Calculated properties

1. Ru3MoN2 in P3m1: PBEsol+DMFT electronic specific heat coefficient C_el/T 11.268 mJ/(mol K²)
2. Ta3RhPt2 in P4/mmm: PBEsol+DMFT electronic specific heat coefficient C_el/T 9.738 mJ/(mol K²)
3. Ti2MoSe2Te4 in P3m1: PBEsol+DMFT electronic specific heat coefficient C_el/T 10.143 mJ/(mol K²)
4. Au8Al3 with Ga on 1 of 12 Al sites: r2SCAN meta-GGA excess volume relative to the pure elements -2.27 %, formation enthalpy -0.2591 eV/atom, energy above competing phases 0.0020 eV/atom
5. tetragonal Pd5BiSe2 in I4/mmm, no. 139, sheet, 1L nanosheet: PBEsol+DMFT electronic specific heat coefficient C_el/T 9.512 mJ/(mol K²)
6. a-La2O3–Ta2O5–Al2O3 (44 mol% La2O3, 31 mol% Ta2O5, 25 mol% Al2O3): r2SCAN+rVV10 (remark: a learned potential made the glass) phonon entropy at room temperature 2.54 k_B per atom, ZPVE 67.6 meV per atom
7. orthorhombic Zr2PdC in Cmcm, no. 63: r2SCAN meta-GGA energy above the hull (EAH) 54 meV per atom, energy of cohesion 6.58 eV atom⁻¹, electronic density of states at the Fermi level N(E_F) 0.55 per eV per atom, bare electronic specific heat coefficient γ 5.20 mJ/(mol K²), calculated density 7.79 g/cm3
8. monoclinic Cs2NaLi2I5 in C2/m, no. 12: r2SCAN+rVV10 vib. entropy (50 K) 129 J/(mol K), vib. entropy (100 K) 250 J/(mol K), vib. entropy (200 K) 400 J/(mol K), vib. entropy (298 K) 495 J/(mol K), vib. entropy (600 K) 665 J/(mol K), vib. entropy (1000 K) 792 J/(mol K)
9. triclinic FeC6H2O4N2·2H2O in P-1, no. 2: r2SCAN+rVV10 vib. entropy (50 K) 21 J/(mol K), vib. entropy (100 K) 67 J/(mol K), vib. entropy (200 K) 162 J/(mol K), vib. entropy (298 K) 244 J/(mol K), vib. entropy (600 K) 456 J/(mol K), vib. entropy (1000 K) 659 J/(mol K)
10. HfCu2Al5 in I4/mmm: r2SCAN meta-GGA energy above the hull (EAH) 24 meV per atom, energy of cohesion 4.34 eV atom⁻¹, electronic density of states at the Fermi level N(E_F) 0.25 per eV per atom, bare electronic specific heat coefficient γ 4.80 mJ/(mol K²), calculated density 6.15 g/cm3, formation energy with SOC -0.322 eV atom⁻¹
11. tetragonal MgCo2NiC in P4/mmm, no. 123: r2SCAN meta-GGA energy above the hull (EAH) 37 meV per atom, energy of cohesion 4.71 eV atom⁻¹, electronic density of states at the Fermi level N(E_F) 0.17 per eV per atom, bare electronic specific heat coefficient γ 1.95 mJ/(mol K²), calculated density 6.49 g/cm3
12. V2MoSe2Te4 in P3m1, on the lattice of Nb2MoSe2Te4: PBEsol+DMFT electronic specific heat coefficient C_el/T 41.688 mJ/(mol K²)
13. hexagonal YNi4B in P6/mmm, no. 191: r2SCAN meta-GGA Eliashberg coupling constant λ 0.23, relative contribution of the three lowest phonon branches to λ 19 %, superconducting critical temperature T_c 0.00 K, superconducting Tc from anisotropic theory 0.00 K, electronic specific heat coefficient γ including electron-phonon enhancement 6.3 mJ/(K² mol of formula units), N_↑(E_F) + N_↓(E_F) 0.36 per eV per atom; vs experimental value: Sommerfeld coefficient = 14.1 mJ/(mol K²) (at a low temperature, from the heat capacity)
14. orthorhombic YAuZn3 in Cmcm, no. 63: r2SCAN meta-GGA energy above the hull (EAH) 32 meV per atom, energy of cohesion 2.87 eV atom⁻¹, electronic density of states at the Fermi level N(E_F) 0.43 per eV per atom, bare electronic specific heat coefficient γ 5.00 mJ/(mol K²), calculated density 8.63 g/cm3, formation energy with SOC -0.495 eV atom⁻¹
15. cubic MoIr7 in Fm-3m, no. 225: r2SCAN meta-GGA energy above the hull (EAH) 38 meV per atom, energy of cohesion 7.08 eV atom⁻¹, electronic density of states at the Fermi level N(E_F) 0.72 per eV per atom, bare electronic specific heat coefficient γ 13.52 mJ/(mol K²), calculated density 20.91 g/cm3, formation energy with SOC -0.140 eV atom⁻¹
16. FeAu3O6 in C2/m: r2SCAN+U C_v(50 K) 39 J/(mol K), C_v(100 K) 90 J/(mol K), C_v(200 K) 152 J/(mol K), C_v(298 K) 189 J/(mol K), C_v(600 K) 230 J/(mol K), C_v(1000 K) 242 J/(mol K)
17. orthorhombic NbFeB2 in Pnma, no. 62: r2SCAN meta-GGA energy above the hull (EAH) 12 meV per atom, energy of cohesion 6.46 eV atom⁻¹, electronic density of states at the Fermi level N(E_F) 0.21 per eV per atom, bare electronic specific heat coefficient γ 2.00 mJ/(mol K²), calculated density 7.22 g/cm3
18. tetragonal Ti2AgAu3Ga2 in P4mm, no. 99: PBEsol+DMFT electronic specific heat coefficient C_el/T 24.960 mJ/(mol K²)
19. AuGa with Pd on 3 of 12 Au sites: r2SCAN meta-GGA excess volume relative to the pure elements -5.18 %, formation enthalpy -0.339 eV/atom, energy above competing phases -0.0092 eV/atom
20. rhombohedral Zn3Al2Se6 in R3, no. 146: r2SCAN meta-GGA C_v(50 K) 86 J/(mol K), C_v(100 K) 167 J/(mol K), C_v(200 K) 233 J/(mol K), C_v(298 K) 254 J/(mol K), C_v(600 K) 270 J/(mol K), C_v(1000 K) 273 J/(mol K)
21. hcp Cd in P63/mmc: r2SCAN meta-GGA energy above the hull (EAH) 0.0 meV per atom, energy of cohesion 1.07 eV atom⁻¹, electronic density of states at the Fermi level N(E_F) 0.23 per eV per atom, bare electronic specific heat coefficient γ 0.54 mJ/(mol K²), calculated density 8.44 g/cm3; vs experimental value: cohesive energy = 1.16 eV per atom (hcp, 0 K), Sommerfeld coefficient = 0.69 mJ/(mol K²) (hexagonal), density = 8.69 g/cm³ (hcp, 293 K)
22. Li2EuGeS4 in I-42m: r2SCAN meta-GGA C_v(50 K) 44.0 J/(mol K), C_v(100 K) 97.6 J/(mol K), C_v(200 K) 155.2 J/(mol K), C_v(298 K) 176.8 J/(mol K), C_v(600 K) 193.6 J/(mol K), C_v(1000 K) 197.6 J/(mol K)
23. hexagonal MnFe6P4 in P-6m2, no. 187: r2SCAN meta-GGA energy above the hull (EAH) 58 meV per atom, energy of cohesion 4.42 eV atom⁻¹, electronic density of states at the Fermi level N(E_F) 0.53 per eV per atom, bare electronic specific heat coefficient γ 13.6 mJ/(mol K²), calculated density 6.78 g/cm3
24. orthorhombic Ta3MoSi2 in Fmm2, no. 42, (110) facet, 4.3-Å-thick slab: PBEsol+DMFT electronic specific heat coefficient C_el/T 9.324 mJ/(mol K²)